DFT results

Sn₂AgSc (space group P4/mmm, no. 123) was studied in DFT (r2SCAN), where its volume equals 22 Å^3/atom.

Within r2SCAN with HSE06 band edges, N on O's site in BaPr2Sc2O7 (space group P42/mnm) (site 8j at 0.31 0.31 0.29, in the growth that favours it most) (remark: further charges may be stable) is found to have a defect formation energy at the valence band maximum (q = +3) of -2.09 eV, a defect formation energy at the valence band maximum (q = +2) of -1.03 eV, a defect formation energy at the valence band maximum (q = 0) of 1.86 eV and a defect formation energy at the valence band maximum (q = -1) of 4.01 eV.

Within DFT (r2SCAN), Sr 3d core electrons in LaSrAsSe (space group R3m, no. 160) (reference: strontium, in space group 225) is found to have a core-level-to-VBM binding energy difference of 132.69 eV, a core-level binding energy shift of -1.51 eV, an initial-state component of the XPS chemical shift of -2.40 eV and a final-state screening contribution to the chemical shift of 0.89 eV.

AlRhSrSi₂ (space group I4̄m2, no. 119) was studied in DFT (r2SCAN), where its distance between the nearest aluminum and silicon atoms equals 2.50 Å, its distance between the nearest rhodium and silicon atoms equals 2.50 Å and its distance between the nearest strontium and silicon atoms equals 3.17 Å.

Within DFT (r2SCAN), AlVNbTi (space group F4̄3m, no. 216) is found to have an ω_p of 3.22 eV, a root-mean-square Fermi velocity of 4.43 ×10⁵ m/s, a figure of merit ρ_0λ of 21.1 ×10⁻¹⁶ Ω m² and a spin polarisation of the current of -100 %.

Within hybrid DFT (HSE06), a neutral Se vacancy (site 2 of 6) in Mg3Cd5Se8 (space group Pm) (32-atom cell) is found to have a calculated largest E_g near the Fermi energy of 2.623 eV and a calculated energy gap between occupied and unoccupied states of 2.623 eV.

Within DFT-PBEsol, GaFeV (space group I4mm, no. 107) is found to have a mean density of states in a window of roughly ±0.2 eV centred on E_F of 0.590 states/eV per atom, an average Fermi velocity of 1.984 10⁵ m/s, a G_VRH of 90.92 GPa, a Hill-averaged Young's modulus of 237.2 GPa, an elastic stiffness constant C11 of 325.0 GPa and an elastic stiffness constant C12 of 123.8 GPa.

Cs2BeSe2 (space group Cmmm) was studied in r2SCAN+rVV10, where its ΔE_hull equals 84 meV per atom, its E_coh per atom equals 3.35 eV/atom and its volumetric mass density equals 4.06 g/cm³.

high-temperature cubic SnNi₃ (at 16 GPa) was studied in MACE-MPA-0 (machine-learned potential), where its volume equals 12 Å^3/atom. In experiments on SnNi3 (Fm-3m) at ambient pressure, the volume is 13.37 Å³/atom (diffraction).

Sr16Ru15O48 (space group P-1) was studied in DFT (r2SCAN), where its 24 component of the elastic stiffness tensor in Voigt notation equals 2.2 GPa, its 25 component of the elastic stiffness tensor in Voigt notation equals -3.6 GPa, its 26 component of the elastic stiffness tensor in Voigt notation equals -0.5 GPa, its 34 component of the elastic stiffness tensor in Voigt notation equals 1.7 GPa, its 35 component of the elastic stiffness tensor in Voigt notation equals -2.1 GPa and its 36 component of the elastic stiffness tensor in Voigt notation equals 9.6 GPa.

Within r2SCAN+U, the (100) surface of WO₅P (space group Pna2₁, no. 33) (terminated by O over P, from the bulk band edges) is found to have a conduction band minimum below the vacuum level of 7.1 eV.

Within DFT (r2SCAN), ZnPt₅Mg₂Si₂ (space group P4/mbm, no. 127) is found to have an average QTAIM atomic volume of Mg of 5.6 Å^3, an average QTAIM atomic volume of Pt of 22.2 Å^3, an average QTAIM atomic volume of Zn of 11.4 Å^3 and an average QTAIM atomic volume of Si of 10.2 Å^3.

GaInZnS₄ (space group I4̄, no. 82) was studied in hybrid DFT (HSE06), where its E_form equals -0.8 eV/atom.

Al₃CuPt (space group P2₁/m, no. 11) was studied in DFT (r2SCAN), where its N(E_F) including spin-orbit coupling equals 0.28 per eV per atom and its E_coh (SOC) equals 4.54 eV/atom.

titanite-type CaSi2O5 (space group C2/c) was studied in DFT (r2SCAN), where its K/G equals 2.37, its longitudinal wave velocity equals 8.82 km/s, its transverse sound velocity equals 4.58 km/s, its average sound velocity equals 5.13 km/s, its Debye temperature θ_D equals 708 K and its minimal lattice thermal conductivity (k_min) equals 2.2 W/(m·K).

Cr₂PdO₆ (space group Pnnm, no. 58) (at 600 K) was studied in r2SCAN+U, where its a-axis lattice thermal conductivity of a single 100 nm grain equals 5.3 W/(m·K), its single-grain lattice thermal conductivity κ_l (b axis, 100 nm grain) equals 11 W/(m·K) and its lattice thermal conductivity κ_L of an individual 100 nm crystallite along the c axis equals 9.2 W/(m·K).

Within hybrid DFT (HSE06), C₅H₁₀N₁₀O₂ (space group P1̄, no. 2) is found to have a calculated band-gap energy of 4.6 eV.

Al₂Ho₃ (space group P4₂/mnm, no. 136) was studied in DFT (r2SCAN), where its E_form equals -0.4 eV/atom.

half-Heusler BiPdEr was studied in PBE+D3, where its elastic stiffness constant C33 equals 142 GPa, its elastic stiffness constant C44 equals 43.9 GPa and its elastic stiffness constant C66 equals 43.9 GPa.

ScAuO₂ (space group P6₃/mmc, no. 194) was studied in DD-r2SCANH with spin-orbit coupling, where its calculated band-gap energy equals 3.1 eV.

Within r2SCAN+rVV10, the Bi(011̄2)/monolayer ZrSe₂ contact is found to have an energy per unit area to separate the interface into unrelaxed slabs of 0.387 J/m2 and a work function Φ of the contact of 4.216 eV.

A Li_Ca center in ZrCa₃Si₂O₉ (space group P2₁/c, no. 14) (site 4e at 0.36 0.08 0.39) was studied in r2SCAN with HSE06 band edges (remark: further charges may be stable), where its zero-phonon transition energy for electron capture by the q = 0 defect equals 4.87 eV, its Franck-Condon shift d_FC for capture of an electron by a center of charge 0 equals 1.28 eV, its mean energy of the phonons coupled to electron capture by a center of charge 0 equals 73 meV, its lower bound on the HR factor for electron capture at charge 0 equals 17.6, its classical electron capture barrier ΔE_b (initial charge 0) equals 2.53 eV and its PL peak position for radiative electron capture by the 0 charge state equals 3.59 eV.

C₁₅H₁₀Cl₃HgN₃O (space group P1̄, no. 2) was studied in r2SCAN+rVV10, where its EFG tensor eigenvalue V_zz for O equals -15.2 ×10²¹ V/m², its magnitude of C_Q(O) equals 9.43 MHz and its highest NQR transition frequency for O equals 2.81 MHz.

Within r2SCAN+U, NiMoO₄ (nickel(II) molybdate) (space group P2₁/c, no. 14) is found to have a ΔE_hull of 30 meV per atom and a volumetric mass density of 4.76 g/cm³.

Within optB88-vdW, Ir₇W (space group Fm3̄m, no. 225) is found to have a volume of 15 Å^3/atom.

Within r2SCAN + SOC, n-type carriers in Cu₃Pt₉B₅ (space group P6̄2m, no. 189) (remark: The undoped crystal's own electrons and holes change the coefficient by 10 μV/K or more up to 10²¹ per cm³ at 300 K, up to 10²¹ at 600 K and up to 10²¹ at 900 K, and the second set's often at heavier doping and lower temperature too. Those values hang on the overlap, and on giving electrons and holes the same relaxation time. r2SCAN can close a real gap. HSE06 gives these bands no gap) is found to have a maximum PF/τ at 300 K of 3.2 ×10¹⁰ W/(m K² s), a maximum PF/τ at 600 K of 8.1 ×10¹⁰ W/(m K² s) and a maximum PF/τ at 900 K of 12 ×10¹⁰ W/(m K² s).

MnZnTeO₆ (space group P3̄1c, no. 163) was studied in r2SCAN+U, where its ΔE_hull equals 0.0 meV per atom, its volumetric mass density equals 5.92 g/cm³ and its E_form (SOC) equals -1.519 eV/atom.

Within DFT (r2SCAN), the (01-12) surface of Ba3WO6 (space group R-3) (ending in Ba over BaO2, from the bulk band edges) is found to have a conduction band minimum below the vacuum level of 0.6 eV.

Within rVV10, Nb₂O₂IBr₃ (space group P1, no. 1) is found to have a lowest zone-center optical phonon frequency (negative if imaginary) of 60.73 1/cm.

In₂IrNi (space group P4/mmm, no. 123) was studied in DFT (r2SCAN), where its mean Bader charge on nickel atoms equals -0.34 e, its mean Bader charge on iridium atoms equals -0.93 e and its mean Bader charge on indium atoms equals 0.64 e.

Within r2SCAN and r2SCAN+rVV10, diindium pentatelluride(I) is found to have a static dielectric constant ε_0 of 34.

A neutral Sr vacancy in SrV2O6 (space group Pnma) (Sr-rich) was studied in DFT (r2SCAN), where its E_form equals 10.7 eV.